First-principles data

formula; symmetry; system; observed; theory; remark; result
Fm-3m Pt(100)/P42/mnm ZnF2(101) interface, lattice match 4; -; -; -; r²SCAN+rVV10 with HSE06 band edges; this method failed a lab check: a barrier's change between two metals on one substrate; "Schottky barrier Φ_n 2.46 eV; Schottky barrier Φ_p 3.70 eV"
Sr2PdPtZn; Imm2, No. 44; -; -; r2SCAN; -; density of states at the Fermi energy including spin-orbit interaction 0.46 per eV per atom
Ta2MoSi6; C222, No. 21; -; -; PET-OMat-S (machine-learned potential); -; formation energy per atom -0.46 eV per atom
non-crystalline Si82H18 (2.341 g/cc); -; -; -; r²SCAN+rVV10; a learned potential made the glass; p 5.3 GPa
Ba2RhIn; Amm2, No. 38; -; -; r2SCAN; -; computed band gap 0.00 eV
BaAgGaF6; P312, No. 149; n-type carriers; -; r²SCAN with spin–orbit coupling; -; "900 K Seebeck coefficient when doped to 1e+18 carriers per cubic centimeter -567 μV K⁻¹; 900 K Seebeck coefficient when doped to 1e+19 carriers per cubic centimeter -370 μV K⁻¹; 900 K Seebeck coefficient when doped to 1e+20 carriers per cubic centimeter -183 μV K⁻¹"
FeCu3Ni3; R3m, No. 160; -; -; PBEsol; -; magnetization M 0.57 μ_B/atom
MgGa5; C2/m, No. 12; -; -; r2SCAN; -; ρλ product along the least favorable axis 8.34 ×10⁻¹⁶ Ω m²
Ti2Sn3O10; Cmm2; -; -; r2SCAN; -; "second-order elastic constant C11 448 GPa; second-order elastic constant C12 14.7 GPa; second-order elastic constant C13 161 GPa; second-order elastic constant C22 437 GPa; second-order elastic constant C23 154 GPa; second-order elastic constant C33 449 GPa"
LaAg2Ga2; I4/mmm, No. 139; -; -; r2SCAN; -; "average atomic basin volume of lanthanum from Bader analysis 23.4 Å3; average atomic basin volume of silver from Bader analysis 21.6 Å3; average atomic basin volume of gallium from Bader analysis 19.3 Å3"
Tm2OS2; P21/c, No. 14; -; -; r2SCAN; -; "Tm RMS displacement per axis at 298 K 0.074 angstrom; O RMS displacement per axis at 298 K 0.076 angstrom; S RMS displacement per axis at 298 K 0.082 angstrom"
Bi2ZnB2O7; Pba2, No. 32; -; Bi2ZnB2O7 (phase not stated): band gap = 3.03 eV; HSE06; -; computed band gap 3.73 eV
TlFeBr5; P-1; -; -; r²SCAN+U+rVV10 shifted to the HSE06 gap; -; "principal refractive index at 589 nm (40° from a) 2.18; 589 nm refractive index along an indicatrix axis inclined at 36° to b 2.38; refractive index (589 nm, 41° from c) 2.60"
SrCu2SiS4; I-42m, No. 121; -; -; MACE-MPA-0 (machine-learned potential); doubtful: it relaxed to a cell whose proportions differ from the given one's by over 8%; average volume per atom 20.6 A^3/atom
La2MnO6; C2/c, No. 15; at T = 300 K; -; r²SCAN+U; -; "upper cut-off frequency enclosing 50% of the integrated spectral thermal conductivity κ(ω) for 100 nm grains 68 cm⁻¹; upper cut-off frequency enclosing 90% of the integrated spectral thermal conductivity κ(ω) for 100 nm grains 315 cm⁻¹"
Y2VNi9; P4/mmm, No. 123; -; -; r2SCAN; -; "N_4d(E_F) of Y in states/(eV·Y atom) 0.079; N_3d(E_F) of V in states/(eV·V atom) 0.30; N_3d(E_F) of Ni in states/(eV·Ni atom) 0.33"
Mn3Co20B6; Fm-3m, No. 225; -; Mn3Co20B6 (alloy, Fm-3m): saturation moment per atom = 0.6931 μB (6 K, SQUID magnetometry); r2SCAN; -; "maximum on-site magnetic moment 3.47 μB; saturation magnetisation μ_0M_s 1.54 T; absolute value of the spin polarization at E_F 36 %; energy change from FM to the most stable non-FM ordering 26 meV per magnetic atom"
ZnIn6Sn; C2/m, No. 12; -; -; r2SCAN; -; density of states at the Fermi energy 0.43 per eV per atom
Si2OS3; R-3, No. 148; -; -; r²SCAN+rVV10; -; "theoretical density 2.23 g cm⁻³; E_hull (compound itself excluded from the hull) 45 meV/atom; cohesive energy per atom 4.90 eV per atom"
YNb2N4; Cmcm, No. 63; -; -; r2SCAN; -; "shear modulus G 154 GPa; modulus of elasticity 385 GPa; Poisson's ratio 0.25; theoretical density 6.69 g cm⁻³; B 254 GPa; universal elastic anisotropy index 0.14"
K2MoBrCl6; P1, No. 1; -; -; r²SCAN+U+rVV10; -; "effective valence band density of states (300 K) 7e+19 per cm³; energy offset ΔE to the next same-spin valence band 0.17 eV; separation of the valence-band edges of the two spin channels 0.30 eV"
CdZnSnBiSbTe (01-13) surface; P3m1, No. 156; -; -; r²SCAN+rVV10; -; specific surface energy 0.49 J/m^2
Ba6N3Br2Cl; P-3m1, No. 164; -; -; r²SCAN+rVV10; -; "cohesive energy per atom 4.22 eV per atom; theoretical density 5.19 g cm⁻³"
Rb3PbPu3S8; R-3m, No. 166; -; -; r²SCAN+rVV10; -; "minimum plutonium–sulfur bond distance d_min 2.72 angstrom; minimum lead–sulfur bond distance d_min 2.93 angstrom; minimum rubidium–sulfur bond distance d_min 3.32 angstrom"
KY2AgTe4; Cmcm, No. 63; -; -; r²SCAN+rVV10; -; "theoretical density 5.43 g cm⁻³; E_hull (compound itself excluded from the hull) 16 meV/atom; cohesive energy per atom 4.21 eV per atom"
KErS2; R-3m; holes; -; HSE06; -; "900 K Seebeck coefficient when doped to 1e+18 carriers per cubic centimeter 706 μV K⁻¹; 900 K Seebeck coefficient when doped to 1e+19 carriers per cubic centimeter 508 μV K⁻¹; 900 K Seebeck coefficient when doped to 1e+20 carriers per cubic centimeter 312 μV K⁻¹; 900 K Seebeck coefficient when doped to 1e+21 carriers per cubic centimeter 140 μV K⁻¹"
TiAlMo12; P2/m, No. 10; external pressure of 6 GPa; -; PET-OMAD-S (machine-learned potential); -; average volume per atom 14.9 A^3/atom
Pb7SSe5Te; R3m, No. 160; -; -; PET-OMAD-S (machine-learned potential); -; min. optical phonon freq. at Γ (imag. as negative) 23.64 cm⁻¹
Sc2MgRh3; P4/mmm, No. 123; -; -; r2SCAN; -; "shear modulus G 66.6 GPa; modulus of elasticity 173 GPa; Poisson's ratio 0.30; theoretical density 7.35 g cm⁻³; B 141 GPa; universal elastic anisotropy index 0.05"
perovskite-type GdRh3B; -; -; -; r2SCAN; metallic, and in good metals electrons carry most of the heat; "K/μ 2.15; longitudinal sound velocity 5.38 km s⁻¹; transverse elastic wave velocity v_t 2.88 km s⁻¹; mean sound speed 3.22 km s⁻¹; Debye temperature 391 K; minimum lattice thermal conductivity κ_min 1.0 W/(m K)"
Y4CS3; I4/mmm; -; -; r²SCAN+SOC; -; computed band gap 0.00 eV
rock-salt TmN; -; -; -; r2SCAN; -; "max. phonon frequency 600 cm⁻¹; highest zone-center longitudinal optical phonon frequency 559 cm⁻¹; phonon band center 288 cm⁻¹; Debye temp. (from avg. phonon frequency) 553 K; largest gap in the vibrational density of states (VDOS) 0 cm⁻¹; vibrational energy at 0 K 53.6 meV/atom"